Simulation summary

At the DFT-LDA level, the (001) scheelite-type PbWO4 surface (11.6 Å thick film) shows a computed lowest direct bandgap of 2.770 eV. As measured, bulk PbWO4 (scheelite, I41/a) has a band gap of 3.9 eV.
According to SCAN, L12 Pt3Sn (pressure: 12 GPa) has a mean atomic volume of 15.1 A^3/atom. Experimentally, Pt3Sn (Pm-3m) at ambient pressure has a volume of 16.00 Å³/atom (diffraction).
At the r2SCAN meta-GGA level, RuMo2Se4 [P-1] shows a mean atomic volume of 21.8 A^3/atom.
At the GGA-PBE level, Cs2 Hg1 O2 [I4/mmm, No. 139] shows a calculated density of 5.51 g cm⁻³, a signed distance to the hull of all other phases (positive above) of -237 meV atom⁻¹ and an E_coh of 2.61 eV/atom.
According to GGA-PBE, rocksalt MgSe has a hole effective mass (harmonic mean over directions) of 0.352 m_e.
According to PBEsol+DMFT at 600 K, CoSiF6 [C2/m] (double counting: following, kelvin: 600) has a spectral weight on magnetic ions normalised to the total at the poorer edge of the DMFT energy gap, assigned 0 if there is no gap or a broad band sets it of 90 % and a site-averaged persistent magnetic moment μ_Co in DMFT of 2.9 Bohr magnetons.
At the GGA-PBEsol level, rock-salt NaCl [Fm-3m] (at 8 GPa) (remark: without LO-TO splitting) shows a highest phonon wavenumber at q = 0 (without LO–TO splitting) of 259 cm-1. In the lab, NaCl (Fm-3m) shows a highest zone-centre phonon of 164 cm⁻¹ (film, far-infrared transmission).
According to HSE06 hybrid DFT, Be2 N2 Sr1 [P4/mbm, No. 127] has a computed smallest direct gap of 1.92 eV.
At the HSE06 hybrid DFT level, Ac1 K1 O6 Ti2 [R3m, No. 160] shows a computed smallest direct gap of 3.44 eV.
At the DFT-LDA level, Li7 Na1 Se4 [P-43m, No. 215] shows an effective mass of electrons of 0.38 m_e.
At the HSE06@PBE level, Cd1 S4 Zn3 [P-43m, No. 215] shows a computed band gap Eg of 2.93 eV. In experiments on Cd0.25Zn0.75S (alloy, P63mc), the band gap is 3.2 eV (film, optical absorption).
According to r2SCAN meta-GGA, F1 Hg1 I1 [Pmmn, No. 59] has an ε_elec from r2SCAN of 4.98.